Formula, Space group, Functional, Result, experiment
SrPtZn, Pnma, r2SCAN meta-GGA, volume per atom 21.8 Å3/atom, -
orthorhombic tin bismuth arsenide Sn₃BiAs₄, Cmmm, r²SCAN+rVV10, centroid of the occupied Bi 6p PDOS (E_F = 0) -3.82 eV; arsenic 4s occupation number per atom 1.7; centroid of the occupied As 4s PDOS (E_F = 0) -10.77 eV; arsenic 4p occupation number per atom 3.6; centroid of the occupied As 4p PDOS (E_F = 0) -3.17 eV, -
orthorhombic BaO₇P₂Sr, Pnma, r2SCAN meta-GGA, volume per atom 15.5 Å3/atom, -
rock salt SrTe, Fm3̄m, evGW0, calculated band gap 3.53 eV, smallest direct gap 3.6 eV (optical spectroscopy)
trigonal CMoNTa, P3m1, DFT (PBEsol), D(E) averaged from about 0.4 eV below to about 0.4 eV above E_F 0.393 states/eV per atom, -
hexagonal Ti₂RhAl₃ intermetallic, P6₃/mmc, r2SCAN meta-GGA, titanium electric field gradient (V_zz) 0.15 ×10²¹ V/m²; (V_xx − V_yy)/V_zz at the Ti site 0.00; unsigned quadrupole coupling constant (QCC) of Ti 0.912 MHz; position of the highest-frequency peak in the titanium NQR spectrum 0.195 MHz; rhodium electric field gradient (V_zz) 1.72 ×10²¹ V/m²; (V_xx − V_yy)/V_zz at the Rh site 0.00, -
tetragonal As₂Ba₄P, I4̄2d, r²SCAN+rVV10, average volume of barium atoms by Bader partitioning 28.6 Å3; average volume of arsenic atoms by Bader partitioning 42.1 Å3; average volume of phosphorus atoms by Bader partitioning 40.1 Å3, -
orthorhombic ScAlN₂(100) [wurtzite (11-20)]/orthorhombic BiNbO₄(010) stack, -, r²SCAN+rVV10, interface separation energy 1.58 J/m²; smallest cross-interface atomic separation 2.16 Å; interface dipole (ID) -0.112 eV, -